Simulation summary

DFT (r2SCAN) gives tetragonal FeCoRh4Ga2 [P4/mmm] a magnetisation of 0.78 T and a spin polarisation at Fermi level of -13 %.
rVV10 predicts that orthorhombic C4H6O2 [Fdd2] has a volume of 9 Å³/atom.
r2SCAN+U gives trigonal NiPt2O6 [P-31m] a unscreened plasma energy of free electrons of 1.32 eV, a least unscreened plasma energy over polarisations of 1.11 eV, a lowest plasmon of 1.41 eV, a width of clear window above plasmon of 0.00 eV, a sunlight absorbed by an opaque piece of 72 % and a daylight through a 10 nm film of 73 %.
r2SCAN+rVV10 predicts that tetragonal Y4SnTe3 [I4/mmm] has a shear modulus of 37.2 GPa, a Young's modulus of 93.8 GPa, a Poisson ratio of 0.26, a density of 6.08 g/cm³, a hydrostatic bulk modulus of 64.8 GPa and a universal anisotropy index of 1.8.
DFT (r2SCAN) gives YMg2Au [Cmcm] an interband ε2 (0.5 eV) of 66, an interband ε2 (0.75 eV) of 47, an interband ε2 (1 eV) of 34, an interband ε2 (1.25 eV) of 29, an interband ε2 (1.5 eV) of 28 and an interband ε2 (2 eV) of 19.
DFT (r2SCAN) predicts that Mg8Pd2Ag [C2/m] has a permittivity at 633 nm (ε1) of -13 and a permittivity at 633 nm (ε2) of 22.
DFT (r2SCAN) gives cubic MgTiPd2 [Fm-3m] a shear modulus of 42.6 GPa, a Young's modulus of 116 GPa, a Poisson ratio of 0.36, a density of 7.57 g/cm³, a hydrostatic bulk modulus of 139 GPa and a universal anisotropy index of 1.0.
DFT (r2SCAN) predicts that ThFeSi3 [I4mm] has a density of 7.48 g/cm³, an energy above competing phases of 0 meV/atom, a cohesive energy of 5.44 eV/atom and a states at Fermi level of 0.37 per eV per atom.
DFT (r2SCAN) gives Ba5B4TeO14 [P4/mnc] (at 300 K) a lattice thermal conductivity (a) of 0.91 W/(m K), a lattice thermal conductivity (b) of 0.91 W/(m K) and a lattice thermal conductivity (c) of 0.73 W/(m K).
hybrid DFT (HSE06) predicts that rhombohedral Bi6SeO12 [R-3] has a calculated band gap of 3.0 eV.
DFT (r2SCAN) gives trigonal Sr6N3H2Br [P-3m1] an electron density of states mass of 1.9 m_e, an effective density of conduction states at 300 K of 6.7e+19 per cm³, a distance to the next conduction band of 0.06 eV, a hole mass of 18 m_e, a hole density of states mass of 27 m_e and an effective density of valence states at 300 K of 3.5e+21 per cm³.
DFT (r2SCAN) predicts that L12 CoPt3 has an elastic constant (C11) of 339 GPa, an elastic constant (C12) of 196 GPa and an elastic constant (C44) of 118 GPa. When it is measured, the C11 is 297 GPa (L12 ordered (Cu3Au type), single crystal, 300 K, inelastic neutron scattering) and the C44 is 102 GPa (L12 ordered (Cu3Au type), single crystal, 300 K, inelastic neutron scattering).
HSE06 + SOC gives hole-type charge carriers in Na3As-type Na3Sb a Seebeck coefficient at 300 K (doping 1e+18 per cm³) of 452 μV/K, a Seebeck coefficient at 300 K (doping 1e+19 per cm³) of 263 μV/K, a Seebeck coefficient at 300 K (doping 1e+20 per cm³) of 126 μV/K and a Seebeck coefficient at 300 K (doping 1e+21 per cm³) of 56 μV/K.
DFT (r2SCAN) predicts that ScRh2Sn [I4/mmm] has an elastic constant (C11) of 259 GPa, an elastic constant (C12) of 119 GPa, an elastic constant (C13) of 140 GPa, an elastic constant (C33) of 235 GPa, an elastic constant (C44) of 91.4 GPa and an elastic constant (C66) of 116 GPa.
G0W0@r2SCAN (with r2SCAN's spin-orbit coupling added) gives orthorhombic Rb2AgVSe4 [Fddd] a calculated least direct gap by G0W0 with spin-orbit coupling of 2.41 eV and a calculated excess of the least direct gap over the band gap by G0W0 with spin-orbit coupling of 0.12 eV.
DFT (r2SCAN) gives tetragonal LaTc2Ge2 [I4/mmm] a largest atomic moment of 1.03 μB, a magnetisation of 0.29 T, a size of the spin polarisation at Fermi level of 6 % and a lead of parallel spins over the best other order of 7 meV per magnetic atom.
PBEsol on HSE06 bands + SOC gives CdI2-type GeS2 an electron mobility at 300 K (mean over directions) of 76.00 cm²/(V s), an electron mobility at 300 K (in the basal plane) of 96.82 cm²/(V s), an electron mobility at 300 K (along c) of 34.35 cm²/(V s), a hole mobility at 300 K (mean over directions) of 42.90 cm²/(V s), a hole mobility at 300 K (in the basal plane) of 60.35 cm²/(V s) and a hole mobility at 300 K (along c) of 7.991 cm²/(V s).
r2SCAN+U gives hexagonal KNiCl3 [P63/mmc] a nearest neighbours (Ni–Cl) of 2.41 Å and a nearest neighbours (K–Cl) of 3.43 Å.
PET-OMAD-S (machine-learned potential) gives Hf2ScN [P63/mmc] (-1.2% uniaxial strain along [11-20]) a lowest optical phonon at the zone centre (negative if imaginary) of 35.16 cm⁻¹.
DFT (r2SCAN) predicts that the 119Sn Mössbauer spectrum of YAgSn [P63mc] has an isomer shift against CaSnO3 or SnO2 (Sn) of 1.69 mm/s, a quadrupole splitting (Sn) of -0.50 mm/s, a field gradient Vzz (Sn) of 6.01 ×10²¹ V/m² and a field gradient's asymmetry (Sn) of 0.00.
DFT (r2SCAN) predicts that SrFe6Ge6 [P6/mmm] has a reflectance (450 nm) of 50 %, a reflectance (550 nm) of 50 %, a reflectance (633 nm) of 49 % and a reflectance (650 nm) of 50 %.
r2SCAN + SOC predicts that electron carriers in cubic HoNiBi [F-43m] (remark: The undoped crystal's own electrons and holes change the coefficient by 10 μV/K or more up to 10¹⁸ per cm³ at 300 K, up to 10²⁰ at 600 K and up to 10²⁰ at 900 K, and the second set's often at heavier doping and lower temperature too. Those values hang on the gap, and on giving electrons and holes the same relaxation time. In the DFT code and without spin-orbit coupling, HSE06 gives these bands a gap of 0.30 eV) has a Seebeck coefficient at 600 K (doping 1e+18 per cm³) of -13 μV/K, a Seebeck coefficient at 600 K (doping 1e+19 per cm³) of -148 μV/K, a Seebeck coefficient at 600 K (doping 1e+20 per cm³) of -278 μV/K and a Seebeck coefficient at 600 K (doping 1e+21 per cm³) of -107 μV/K.
DFT (PBE) gives zircon-type TmPO4 (remark: without LO-TO splitting) a top optical phonon of 1020 cm-1. As measured, TmPO4 (I41/amd) has a highest zone-centre phonon of 1061 cm⁻¹ (295 K, micro-Raman).
r2SCAN+rVV10 gives the (11-20) rhombohedral Pb2TaRuO6 surface [R-3] (5.6 Å thin film) a surface electron affinity of 3.7 eV.